PdSn2 (low-temperature, tI48, I41/acd, Z = 16) by measurement -> unit cell volume 1027 Å³, or 21.40 Å³ per atom
C9H9Cl2NO (P-1, 44 atoms per cell, 293 K, diffraction) by measurement -> unit cell volume 531.5 Å³, or 12.08 Å³ per atom
Ca10(PO4)6Cl2 (hexagonal, P63/m, Z = 1, powder) by measurement -> unit cell volume 544.1 Å³, or 12.96 Å³ per atom
CdH6C3O6 (R-3, hexagonal axes, 288 atoms per cell, 298 K, diffraction) by measurement -> unit cell volume 3115 Å³, or 10.82 Å³ per atom
BaTiO3 (tetragonal perovskite, P4mm, Z = 1, 298 K) by measurement -> unit cell volume 64.32 Å³, or 12.86 Å³ per atom
CaMg(CO3)2 (R-3, hexagonal axes, 30 atoms per cell, polycrystal, powder X-ray diffraction) by measurement -> unit cell volume 321.8 Å³, or 10.73 Å³ per atom
SrO (NaCl type, Fm-3m, 8 atoms per cell, 298 K) by measurement -> unit cell volume 137.5 Å³, or 17.19 Å³ per atom
MoO2 (P21/c, 12 atoms per cell, diffraction) by measurement -> unit cell volume 131.5 Å³, or 10.96 Å³ per atom
SmGe2Ru2 (I4/mmm, Z = 2, diffraction) by measurement -> unit cell volume 178.8 Å³, or 17.88 Å³ per atom
NaAs4BrO6 (Pnma, Z = 4, diffraction) by measurement -> unit cell volume 799.4 Å³, or 16.65 Å³ per atom
TbMnSi (P4/nmm, 6 atoms per cell, diffraction) by measurement -> unit cell volume 114.5 Å³, or 19.09 Å³ per atom
H6C6BrNO (P21, 30 atoms per cell, 293 K, diffraction) by measurement -> unit cell volume 333.8 Å³, or 11.13 Å³ per atom